Computed values

| formula | space group | system | method | remark | result | measured |
|---|---|---|---|---|---|---|
| K$_{0.5}$Na$_{0.5}$Ta$_{0.5}$Sb$_{0.5}$O$_{3}$/PbTiO$_{3}$ heterostructure on NdScO$_{3}$(001) | - | - | a dielectric-dependent hybrid + spin-orbit coupling | - | valence band lineup (K$_{0.5}$Na$_{0.5}$Ta$_{0.5}$Sb$_{0.5}$O$_{3}$ measured from PbTiO$_{3}$) -1.56 eV; computed bandgap of K$_{0.5}$Na$_{0.5}$Ta$_{0.5}$Sb$_{0.5}$O$_{3}$ 4.92 eV; computed bandgap of PbTiO$_{3}$ 2.33 eV | - |
| RuCu$_{3}$Zn$_{4}$ | P4/mmm, #123 | - | r2SCAN meta-GGA | - | reflectance at 450 nm 56 %; reflectance at 550 nm 59 %; reflectance at 633 nm 60 %; reflectance at 650 nm 60 % | - |
| zinc-blende InP | F-43m | Sn on In's site next to a vacancy of In | HSE06 hybrid DFT | Sn_In–v_In(0) can rearrange into a lower defect; Sn_In–v_In can rearrange into a lower defect; v_In(0) can rearrange into a lower defect; the host may rearrange around v_In(0); v_In can rearrange into a lower defect | binding energy E$_{b}$ (positive if bound) for neutral pair from neutral constituents 1.21 eV | - |
| hafnium diselenide | R$\bar{3}$m, #166 | ultrathin sheet, 1 monolayer | SCAN+rVV10 | - | cleavage energy E$_{cl}$ 0.23 J m-2 | - |
| InRuF$_{6}$ | C2/m, #12 | - | r2SCAN+rVV10 | - | m$_{e}$* (5° from [10$\bar{1}$]) 25 m_0; electron effective mass along b 47 m_0 | - |
| Ba2Fe2O5 | Imma | - | r2SCAN+U | - | V$_{zz}$ at the Ba nucleus 10.1 ×10²¹ V/m²; electric field gradient asymmetry η at the barium nucleus 0.37; unsigned quadrupole coupling constant (QCC) of Ba 57.6 MHz; maximum barium nuclear quadrupole resonance (NQR) frequency 29.5 MHz | - |
| TmAl3(BO3)4 | R32 | - | r2SCAN meta-GGA | - | energy difference between the first and second conduction bands 0.50 eV | - |
| Ga$_{3}$AlN$_{4}$ | Cm, #8 | neutral missing Ga atom, Wyckoff 2a, (x, y, z) = (0.25, 0, 0.58), Ga-rich chemical potentials | r2SCAN meta-GGA | - | unrelaxed defect formation energy 8.00 eV; change in net magnetic moment 3 μ_B | - |
| (100)-oriented Ag$_{15}$Ge$_{2}$P$_{15}$N$_{32}$ surface | I$\bar{4}$, #82 | - | r2SCAN meta-GGA | - | specific surface energy 1.89 J m-2 | - |
| nalipoite (NaLi$_{2}$PO$_{4}$) | - | - | r2SCAN meta-GGA | - | volume per atom 10.4 Å3/atom | volume 10.57 Å³/atom (diffraction) |
| amorphous Ta2O5 | - | interstitial C, mean over sites | r2SCAN meta-GGA | the same calculation in HSE06 failed its lab check; a learned potential made the glass | (3−/2−) triple acceptor level above the valence band 3.41 eV; (4−/3−) transition level above the valence band 2.73 eV; (2+/4+) transition level above the valence band 2.20 eV; (0/2+) transition level above the valence band 3.03 eV; (−/+) transition level above the valence band 2.96 eV; (2−/0) transition level above the valence band 3.00 eV | - |
| WNiPt$_{6}$ | I4/mmm, #139 | - | r2SCAN meta-GGA | - | volume per atom 14.8 Å3/atom | - |
| LaCu$_{3}$S$_{3}$ | R$\bar{3}$, #148 | - | r2SCAN meta-GGA | - | average on-site harmonic force constant for lanthanum 130 N/m; average on-site harmonic force constant for copper 47 N/m; average on-site harmonic force constant for sulfur 123 N/m | - |
| Ba2AuTe2F2 | P-4m2 | Br substituting for Te, 1 in 8 | r2SCAN meta-GGA | - | length of lattice vector a 4.609 Å; lattice constant c 8.920 Å; mean dopant–neighbour distance over the 2 closest atoms 3.403 Å; relative change in volume per atom 1.249 % | - |
| Mg2Zn2Se3Te | Cm | neutral Mg vacancy (site 1 of 2), 32-atom cell | AM05 | doubtful: the moment doesn't fit the electron count, so bands are partly filled on this k-mesh | computed widest gap in the density of states around E$_{F}$ 1.652 eV; computed E$_{LUMO}$ − E$_{HOMO}$ 0.000 eV | - |
| Pd$_{2}$CuSn | I4/mmm, #139 | -4.5% (010) biaxial strain | HSE06 hybrid DFT | - | lowest ω$_{opt}$(Γ) (< 0 if imaginary) 100.7 cm-1 | - |
| rubidium silicide | P3m1, #156 | - | DFT-LDA | - | computed energy gap 0.00 eV | - |
| SiO$_{2}$(100) (P4$_{1}$2$_{1}$2)/cubic AlP(110) | - | - | r2SCAN+rVV10 | - | shortest distance across the interface 1.74 Å | - |
| TiV$_{2}$Pd$_{9}$ | P4/mmm, #123 | - | r2SCAN meta-GGA | - | average Ti Bader charge 1.60 e; average V Bader charge 1.27 e; average Pd Bader charge -0.46 e | - |
| Al$_{3}$BP$_{3}$As | Pmm2, #25 | As-site C, 1 out of 4 | r2SCAN meta-GGA | - | ΔE$_{sub}$ 1.38 eV | - |
| Sc2Cu2Ga | P4/mbm | - | r2SCAN meta-GGA | - | free-carrier plasma energy without interband screening 4.54 eV; lowest bare plasma energy over all polarisations 3.68 eV; lowest plasmon energy ħω_pl 6.65 eV; quasi-static Q$_{LSPR}$ (−ε$_{1}$/ε$_{2}$) at 633 nm 0.13; absorptance averaged over the solar spectrum in the opaque limit 40 %; T$_{vis}$ of a 10 nm film 28 % | - |
| Ba2ZrTiO6 | Fm-3m | Ti on Zr's site | DD-RSH-CAM | - | (0/2+) transition level above the valence band 1.67 eV; (0/2+) transition level below the conduction band 3.21 eV; acceptor ionization energy (−/0) 4.04 eV; (2−/−) double acceptor level above the valence band 4.19 eV | - |
| copper(I) thiocyanate | P6$_{3}$mc, #186 | S-site P, atomic chemical potentials pinned by the products of host decomposition | r2SCAN with HSE06 band edges | - | formation energy in the 0 charge state with the Fermi level at the valence band maximum 1.46 eV; formation energy in the -1 charge state with the Fermi level at the valence band maximum 2.65 eV | - |
| SrLaTa$_{2}$O$_{3}$N$_{3}$ | P1, #1 | - | r2SCAN meta-GGA | signs depend on the cell's orientation | electro-optical coefficient r53 -1.59 pm/V; electro-optical coefficient r52 1.40 pm/V; electro-optical coefficient r21 1.21 pm/V; electro-optical coefficient r11 -0.90 pm/V; electro-optical coefficient r63 0.83 pm/V; electro-optical coefficient r43 0.06 pm/V | - |